DFT results

According to r2SCAN + SOC, Hf₆MnIn₂ (space group No. 189) has a magnetocrystalline anisotropy K of 0.41 MJ/m³ and an E_MCA of 0.48 meV per magnetic atom.

According to r2SCAN + SOC, BaFeRuP₂ (space group No. 119) has a magnetocrystalline anisotropy K of 0.11 MJ/m³ and an E_MCA of 0.066 meV per magnetic atom.

According to r2SCAN + SOC, Hf₅NbMn₆ (space group No. 71) has a magnetocrystalline anisotropy K of 5.81 MJ/m³, an E_MCA of 1.3 meV per magnetic atom, a magnetic anisotropy field H_K of 18 T, a dimensionless magnetic hardness (κ) of 3.34, a BH_max limit of 130 kJ/m³ and a spin magnetization μ₀M of 0.81 T.

According to r2SCAN + SOC, Sc₂FeZn (space group No. 123) has a magnetocrystalline anisotropy K of -0.77 MJ/m³, an E_MCA of -0.34 meV per magnetic atom and a spin magnetization μ₀M of 0.21 T.

According to r2SCAN + SOC, Mn2NiPtSb2 (space group R3m) has a magnetocrystalline anisotropy K of 0.95 MJ/m³, an E_MCA of 0.33 meV per magnetic atom, a magnetic anisotropy field H_K of 2.8 T, a dimensionless magnetic hardness (κ) of 1.27, a BH_max limit of 147 kJ/m³ and a spin magnetization μ₀M of 0.86 T.

At the r2SCAN + SOC level, Ni3IrCu2 (space group Fddd) shows a magnetocrystalline anisotropy K of 8.77 MJ/m³, an E_MCA of 0.95 meV per magnetic atom, a magnetic anisotropy field H_K of 49 T, a dimensionless magnetic hardness (κ) of 7.31, a BH_max limit of 41 kJ/m³ and a spin magnetization μ₀M of 0.45 T.

According to r2SCAN + SOC, CoMn₂Te₄ (space group No. 12) has a magnetocrystalline anisotropy K of 4.71 MJ/m³, an E_MCA of 1.6 meV per magnetic atom, a magnetic anisotropy field H_K of 18 T, a dimensionless magnetic hardness (κ) of 3.78, a BH_max limit of 83 kJ/m³ and a spin magnetization μ₀M of 0.64 T.

According to r2SCAN + SOC, Ni₃Pd₁₂Cu (space group No. 123) has a magnetocrystalline anisotropy K of -0.044 MJ/m³, an E_MCA of -0.021 meV per magnetic atom and a spin magnetization μ₀M of 0.35 T.

At the r2SCAN + SOC level, CsCrCl₃ (cesium chromium trichloride) (space group No. 15) shows a magnetocrystalline anisotropy K of 0.18 MJ/m³ and an E_MCA of 0.15 meV per magnetic atom.

At the r2SCAN + SOC level, Mn₂TaTe₆ (space group No. 12) shows a magnetocrystalline anisotropy K of 1.43 MJ/m³, a magnetic anisotropy field H_K of 11 T, a dimensionless magnetic hardness (κ) of 3.96, a BH_max limit of 23 kJ/m³ and a spin magnetization μ₀M of 0.34 T.

According to r2SCAN + SOC, CrOBr (chromium oxybromide) (space group No. 59) has a magnetocrystalline anisotropy K of 0.063 MJ/m³, an E_MCA of 0.021 meV per magnetic atom and a spin magnetization μ₀M of 0.67 T.

According to r2SCAN + SOC, MnPt₉Al₂ (space group No. 123) has a magnetocrystalline anisotropy K of -0.63 MJ/m³, an E_MCA of -0.70 meV per magnetic atom and a spin magnetization μ₀M of 0.30 T.

At the r2SCAN + SOC level, Hf₅MnFe₄ (space group No. 123) shows a magnetocrystalline anisotropy K of 3.60 MJ/m³ and an E_MCA of 0.71 meV per magnetic atom.

Experimentally, Fe1.5Co1.5Si (alloy, Fm-3m) has a saturation moment per atom of 1.405 μB (1.8 K, SQUID magnetometry). At the r2SCAN + SOC level, Fe3Co3Si2 (space group Pmmm) shows a magnetocrystalline anisotropy K of 0.16 MJ/m³, an E_MCA of 0.014 meV per magnetic atom, a magnetic anisotropy field H_K of 0.27 T, a dimensionless magnetic hardness (κ) of 0.30, a BH_max limit of 259 kJ/m³ and a spin magnetization μ₀M of 1.47 T.

At the r2SCAN + SOC level, FeRhAu (space group No. 63) shows a magnetocrystalline anisotropy K of 1.06 MJ/m³, an E_MCA of 0.29 meV per magnetic atom, a magnetic anisotropy field H_K of 2.5 T, a dimensionless magnetic hardness (κ) of 1.06, a BH_max limit of 236 kJ/m³ and a spin magnetization μ₀M of 1.09 T.

At the r2SCAN + SOC level, Fe₃InSn₅ (space group No. 191) shows a magnetocrystalline anisotropy K of -0.71 MJ/m³, an E_MCA of -0.30 meV per magnetic atom and a spin magnetization μ₀M of 0.43 T.